AlB2-type B2Sc (P6/mmm), at 5 GPa by PBEsol -> absolute entropy at 298.15 K 31.98 J/(mol K)
AlB2-type B2V, at 15 GPa by PBE -> absolute entropy at 298.15 K 28.785 J/(mol K) [lab value: B2V (P6/mmm) at ambient pressure: standard entropy = 30.12 J/(mol K) (298.15 K)]
RbLiSe (P4/nmm) by PBEsol -> absolute entropy at 298.15 K 113.22 J/(mol K)
hexagonal B2Nb, at 2 GPa by PBEsol -> absolute entropy at 298.15 K 38.55 J/(mol K) [lab value: B2Nb (P6/mmm) at ambient pressure: standard entropy = 39 J/(mol K) (298 K)]
MgTe3Zn2 (P3m1) by PET-OMAD-S (machine-learned potential) -> absolute entropy at 298.15 K 243.60 J/(mol K)
D022 NbPd3 by PET-OMAD-S (machine-learned potential) -> absolute entropy at 298.15 K 136.92 J/(mol K)
NaS2Ti (R-3m) by PET-OMAD-S (machine-learned potential) -> absolute entropy at 298.15 K 111.48 J/(mol K)
CO2-V by PBEsol -> absolute entropy at 298.15 K 21.066 J/(mol K)
As2BGa (R3m) by PET-OMAD-S (machine-learned potential) -> absolute entropy at 298.15 K 101.64 J/(mol K)
AlB2-type ZrB2 (P6/mmm), at 2.5 GPa by PET-OMAD-S (machine-learned potential) -> absolute entropy at 298.15 K 37.77 J/(mol K) [lab value: ZrB2 (P6/mmm) at ambient pressure: standard entropy = 35.9 J/(mol K) (298 K)]
ordered Ge0.25Si0.75 (P3m1) by PBEsol -> absolute entropy at 298.15 K 22.80 J/(mol K)
Sr2PI (R-3m) by PET-OMAD-S (machine-learned potential) -> absolute entropy at 298.15 K 170.36 J/(mol K)
ordered ZnS0.5Te0.5 (R3m) by PBEsol -> absolute entropy at 298.15 K 71.02 J/(mol K)
wurtzite AsIn (P6_3mc) by PET-OMAD-S (machine-learned potential) -> absolute entropy at 298.15 K 79.64 J/(mol K) [lab value: AsIn (F-43m): standard entropy = 75.5 J/(mol K) (298.15 K, adiabatic calorimetry)]
AlAs3Ga2 (P3m1) by PET-OMAD-S (machine-learned potential) -> absolute entropy at 298.15 K 192.36 J/(mol K)
VAs (P63/mmc) by PET-OMAD-S (machine-learned potential) -> absolute entropy at 298.15 K 52.20 J/(mol K)